{"compound": "YLuIn2O6", "space_group": "P-3m1", "method": "MACE-MPA-0 (machine-learned potential)", "ΔHf [eV per atom]": -2.72}
{"compound": "Y4ZrN5", "space_group": "I4/m", "method": "PET-OMAD-S (machine-learned potential)", "minimum optical phonon frequency ω_min at the Γ point (imaginary modes negative) [1/cm]": 134.3}
{"compound": "Y3Co7Ni2", "space_group": "C2/m", "system": "neutral Co-site vacancy (V_Co) (6-fold site), 36-atom cell, from the pure elements", "method": "DFT (PBEsol)", "remark": "doubtful: it relaxed to a cell whose proportions differ from the given one's by over 8%", "defect formation energy [eV]": 1.63}
{"compound": "Pr3Cu2CmO8", "space_group": "P4mm", "method": "HSE06 hybrid DFT", "remark": "4f levels left out", "calculated band-gap energy [eV]": 1.43}
{"compound": "BaAgIn3", "space_group": "Cmcm", "method": "r2SCAN meta-GGA", "ρλ along the worst axis [×10⁻¹⁶ Ω m²]": 23.2}
{"compound": "MgFeCrO4", "space_group": "P4122", "system": "temperature: 300", "method": "HSE06 hybrid DFT", "4ph share of the total scattering rate of heat-carrying phonons at 300 K (HSE06 phonon BTE) [%]": 2.1, "phonon mean free path at which the normalized cumulative κL reaches 0.5 (BTE with HSE06, T = 300 K) [nm]": 154.9}
{"compound": "PdTe2", "space_group": "Pnma", "method": "r²SCAN+rVV10", "remark": "metallic, and in good metals electrons carry most of the heat", "Pugh's ratio B/G": 2.45, "speed of sound (longitudinal) [km/s]": 3.67, "transverse speed of sound [km/s]": 1.89, "vm [km/s]": 2.11, "Debye characteristic temperature [K]": 216, "κph,min [W/(m·K)]": 0.49, "measured": "PdTe2 (trigonal CdI2 type, P-3m1): Debye temperature = 202 K (single crystal, calorimetric, thermal relaxation calorimetry)"}
{"compound": "Na3Tl3MnBr8", "space_group": "R-3m", "method": "HSE06 hybrid DFT", "calculated direct gap Eg^dir [eV]": 3.86, "calculated band gap with SOC [eV]": 3.33}
{"compound": "ZnPbF6", "space_group": "R-3", "method": "PBE0+SOC", "calculated band-gap energy [eV]": 4.97}
{"compound": "BeInCl3", "space_group": "C2/m", "method": "r²SCAN+rVV10", "CBM effective mass [m_0]": 0.53}
{"compound": "Sr3Pd2Ag9", "space_group": "Immm", "method": "r2SCAN meta-GGA", "DOS at EF [per eV per atom]": 0.35}
{"compound": "Tl2UI2Br4", "space_group": "C2/m", "method": "r²SCAN+U", "width of the fully spin-polarized energy window below the VBM [eV]": 0.42, "width of the fully spin-polarized energy window above the CBM [eV]": 1.00}
{"compound": "Li2ZnSiS2Te2", "space_group": "C2", "method": "DFT (PBEsol)", "onset energy of strong light absorption (abs. coeff. 10/μm) [eV]": 2.648, "optical reflectivity at a wavelength of 589 nm [%]": 26.29, "n(589 nm)": 3.100, "589 nm extinction coefficient": 0.112, "n(193 nm)": 2.195, "193 nm extinction coefficient": 2.123}
{"compound": "LiBa3RhO6", "space_group": "C2/c", "method": "r2SCAN meta-GGA", "ΔHf [eV per atom]": -2.22}
{"compound": "Cd2SeS", "space_group": "I-42d", "method": "HSE06 + spin-orbit coupling", "Sa (undoped, 900 K) [μV K⁻¹]": -701, "intrinsic c-axis thermopower at 900 K [μV K⁻¹]": -690}
{"compound": "TaFe2", "space_group": "P63/mmc", "method": "r²SCANh", "magnetization M [μB per atom]": 1.59}